According to r²SCAN, VCo2Al3 (No. 123) has a formation energy of -0.44 eV per atom.
At the r²SCAN + spin-orbit coupling level, C8H10O4 (No. 2) shows a r2SCAN gap with the coupling of 2.55 eV.
According to r²SCAN+rVV10, non-crystalline SiCNH (atomic ratio Si:C:N:H = 26:45:7:22, mass density 2.226 g cm⁻³) (remark: a learned potential made the glass) has a Cahill-Pohl minimum thermal conductivity at 300 K of 1.6 W/(m K), a Cahill-Pohl minimum thermal conductivity at high temperature of 2.3 W/(m K), a longitudinal speed of sound of 8.97 km/s and a transverse speed of sound of 5.24 km/s.
At the r²SCAN level, Ba3Sc2O7 (No. 139) shows a permittivity at 633 nm (ε1) of 1.0 and a permittivity at 633 nm (ε2) of 0.86.
According to r²SCAN, substitutional lanthanum on the zirconium site in ordered Hf0.5Zr0.5O2 (No. 7) (an ordered alloy) has a transition level above valence band (0/-1) of 0.14 eV.
At the PBEsol level, ordered CuScSi0.5Ge0.5Se4 (No. 5) shows a formation energy of -0.66 eV per atom.
According to r²SCAN, MgZn2S3 (Cmc21) (remark: signs depend on the cell's orientation) has a Pockels coefficient (r33) of 1.05 pm/V, a Pockels coefficient (r42) of -0.60 pm/V, a Pockels coefficient (r23) of -0.55 pm/V, a Pockels coefficient (r51) of -0.48 pm/V and a Pockels coefficient (r13) of -0.48 pm/V.
According to r²SCAN, Fe3Rh4Cd (Im-3m) has a bulk modulus of 198 GPa.
At the r²SCAN+rVV10 level, Cs2Sc2US6 (No. 12) shows an effective density of valence states at 300 K of 7.9e+20 per cm³, a distance to the next valence band of its spin of 0.00 eV and a distance to the valence top of the other spin of 1.38 eV.
According to HSE06, SrIn2S4 (Fddd) has a calculated band gap of 3.22 eV.
At the r²SCAN level, Ca2InO3F (No. 129) shows a nearest neighbours (In–O) of 2.06 Å, a nearest neighbours (Ca–O) of 2.13 Å and a nearest neighbours (Ca–F) of 2.21 Å.
At the r²SCAN level, ordered Mg0.8Cd0.2Se0.4Te0.6 (No. 160) shows a hole mass (harmonic mean over directions) of 0.516 m_e.
According to r²SCAN, Nb2V3Mo (No. 166) (remark: metallic, and in good metals electrons carry most of the heat) has a bulk over shear modulus of 2.92, a longitudinal sound speed of 6.26 km/s, a transverse sound speed of 3.03 km/s, a mean sound speed of 3.41 km/s, a Debye temperature of 406 K and a minimum lattice thermal conductivity of 1.1 W/(m K).
At the r²SCAN level, russellite Bi2WO6 shows a nearest neighbours (W–O) of 1.79 Å and a nearest neighbours (Bi–O) of 2.18 Å.
At the r²SCAN+U level, MgMnF4 (No. 14) shows a Neel temperature of 21 K, a mean field temperature of 36 K, a Curie Weiss temperature of -35 K, a magnon bandwidth of 3.8 meV, a fastest magnon speed of 1.6 km/s and a slowest magnon speed of 0.54 km/s.
According to r²SCAN+U, Ca2YWO6 (C2/m) has a net magnetic moment of 0.00 μB per atom.
According to r²SCAN, YMgIn (No. 189) has a volume of 25.4 Å³ per atom.
At the r²SCAN level, chalcopyrite AgGaS2 shows a largest longitudinal e of 0.29 C/m², a largest longitudinal d of 5.8 pC/N, a largest shear d of 13.2 pC/N, a size of hydrostatic d of 0.0 pC/N, a largest longitudinal g of 69.8 mV m/N and a largest thickness coupling k2 of 1.0 %.
At the r²SCAN+rVV10 level, Cs3Ho2TmTe6 (C2/m) shows a volume of 38.1 Å³ per atom.
At the r²SCAN+U level, Eu2H3Br (P-3m1) shows a mean spins with what they induce (Eu) of 6.99 μB.
At the PBEsol level, Pt7Ni5 (No. 25) shows a longitudinal speed of sound in a polycrystal of 4.683 km/s, a transverse speed of sound in a polycrystal of 2.318 km/s and an elastic Debye temperature of 327.0 K.
At the r²SCAN level, NaInHfF6 (No. 149) (remark: doubtful) shows a hole mass (harmonic mean over directions) of 1.872 m_e.
According to M05, Li2LaO6I (No. 148) (at 8 GPa) has a calculated smallest direct gap of 6.527 eV.
According to r²SCAN+rVV10, CuAuTe2 (No. 122) has an absorption of a small sphere in water (400 to 700 nm) of 47 μm²/μm³ and an absorption of a small sphere in water (700 to 1350 nm) of 4.4 μm²/μm³.
In experiments on Tl2Te3 (C2/c), the formation enthalpy is -90.2 kJ/mol (at 298 K, by electromotive force measurements). At the HSE06+D3 level, Tl2Te3 (No. 9) shows a formation energy of -0.14 eV per atom.
In experiments on CdTe (P63mc), the band gap is 1.47 eV (film, UV-Vis absorption). According to B3LYP, wurtzite CdTe (P63mc) (+1.6% biaxial strain in the (10-10) plane, other dimensions held) has a calculated smallest direct gap of 1.501 eV.
According to r²SCAN+U, Li2MnP2O7 (No. 14) has a mean Bader charge (Li) of 0.91 e, a mean Bader charge (Mn) of 1.62 e, a mean Bader charge (P) of 3.87 e and a mean Bader charge (O) of -1.60 e.
At the r²SCAN+rVV10 level, P42/mnm MgF2(110) on I41/amd HfSiO4(100) shows a work of separation of 0.749 J/m², a shortest distance across of 2.12 Å and an interface dipole of 0.771 eV.
At the r²SCAN level, SrCaPd4In2 (P-6m2) shows an electrons per atom (filled shells, Pd 4d) of 9.5, a band centre from the Fermi level (filled shells, Pd 4d) of -2.88 eV, an electrons per atom (filled shells, In 5s) of 1.4, a band centre from the Fermi level (filled shells, In 5s) of -5.82 eV, an electrons per atom (filled shells, In 5p) of 2.2 and a band centre from the Fermi level (filled shells, In 5p) of -2.70 eV.
At the r²SCAN+U level, ZnNi4O5 (I4/m) shows a net magnetic moment of 0.00 μB per atom.
At the HSE06 with r²SCAN's spin-orbit shift level, GaSe on WSe2 shows a calculated lower sheet's gap of 1.72 eV and a calculated upper sheet's gap of 2.98 eV.
At the r²SCAN+rVV10 with HSE06 band edges level, substitutional carbon on the oxygen site in Pd(NO3)2 (No. 14) (site 4e at 0.33 0.19 0.96, in equilibrium with the phases into which the crystal would decompose) shows a formation energy with Fermi level at valence band top (charge +1) of 8.01 eV, a formation energy with Fermi level at valence band top (charge 0) of 8.87 eV, a formation energy with Fermi level at valence band top (charge -1) of 11.01 eV and a formation energy with Fermi level at valence band top (charge -2) of 14.80 eV.